According to PBEsol's bands and phonons, by Fröhlich's formula, Nd3AsSe3 (R3c) has a Fröhlich polaron coupling constant (electron or hole, whichever is larger) of 0.80.
According to PBEsol, RbP3 (I4/mcm) (remark: doubtful) has a static relative permittivity of 8.
At the r2SCAN level, In3Pt2Y2 (C2/m) shows an a-axis length of 10.42 Å, a cell parameter along the b axis of 4.364 Å, a lattice parameter c of 7.381 Å, a mass density of 9.773 g/cc, an average nearest-neighbor distance ⟨dNN⟩ of 2.823 Å and a lattice angle β of the conventional cell of 112.5 °.
According to r2SCAN, GaNi2Y4Ge4 (C2/m) has an Y 4d PDOS at EF (states/eV/Y atom) of 0.39, a Ni 3d PDOS at EF (states/eV/Ni atom) of 0.41, a Ga 4s PDOS at EF (states/eV/Ga atom) of 0.019, a Ga 4p PDOS at EF (states/eV/Ga atom) of 0.20, a Ge 4s PDOS at EF (states/eV/Ge atom) of 0.014 and a Ge 4p PDOS at EF (states/eV/Ge atom) of 0.18.
According to r2SCAN+U, Magnéli phase V5O9 has a G-modulus of 92 GPa.
According to r2SCAN, MnRhVSe4 (P1) has a Mn 3d orbital occupancy per atom of 5.3, an occupied Mn 3d band centre relative to the VBM of -3.36 eV, a Rh 4d orbital occupancy per atom of 8.0, an occupied Rh 4d band centre relative to the VBM of -2.89 eV, a V 3d orbital occupancy per atom of 3.7 and an occupied V 3d band centre relative to the VBM of -1.71 eV.
According to r2SCAN, a self-trapped electron in Sr4Ta2O9 (P63/m) has a self-trapping energy of 0.85 eV, an energy level below the conduction band minimum of 2.17 eV and a lattice distortion energy of 1.32 eV.
At the r2SCAN level, SnZn3Ba2Ge4 (P-4m2) shows an optical dielectric constant (real part, 633 nm) of 4.7 and an imaginary part of the dielectric constant at a wavelength of 633 nm of 23.
According to r2SCAN+rVV10, TiCr2O8 (C2/m) has a calculated bandgap of 1.8 eV.
At the LDA level, C2H2N2S2 (Pbca) (pressurized to 4.5 GPa) shows a cell volume per atom of 11 Å3/atom. As measured, C2H2N2S2 (Pbca) at ambient pressure has a volume of 14.53 Å³/atom (296 K, diffraction).
According to r2SCAN, SmIrGe2 (Immm) has an elastic modulus c44 of 72.3 GPa, an elastic modulus c55 of 44.2 GPa and an elastic modulus c66 of 66.6 GPa.
At the HISS level, a neutral Sr interstitial in SrAlNbO5 (C2/c) (32-atom cell) shows a calculated widest DOS gap near the Fermi level EF of 4.000 eV and a calculated highest occupied to lowest unoccupied eigenvalue gap of 1.837 eV.
According to r2SCAN, Lu2ErN3 (P-3m1) has a cell volume per atom of 14 Å3/atom.
According to r2SCAN+U, VMg2O4(110) surface (I4_1/amd) has an E_ads(H2O) on a metal or metalloid ion of -0.95 eV, an E_ads(CO) on a metal or metalloid ion of -0.33 eV and a ΔΔE_ads(CO − H2O) at a metal/metalloid ion site of 0.62 eV.
According to r2SCAN with HSE06 band edges, the point defect Li_{Mg} in TiMgCu2S4 (I-42m) (growth conditions giving the lowest defect formation energy) has a defect formation energy ΔHD,q (q = +1, EF = EV) of 1.44 eV, a defect formation energy ΔHD,q (q = 0, EF = EV) of 0.95 eV and a defect formation energy ΔHD,q (q = -1, EF = EV) of 1.11 eV.
At the r2SCAN with HSE06 band edges level, the point defect Cl_{O} in AuOF (R-3) (chemical potential limit: equilibrium with host decomposition phases) (remark: further charges may be stable) shows a defect formation energy ΔHD,q (q = 0, EF = EV) of 2.39 eV and a defect formation energy ΔHD,q (q = -1, EF = EV) of 5.30 eV.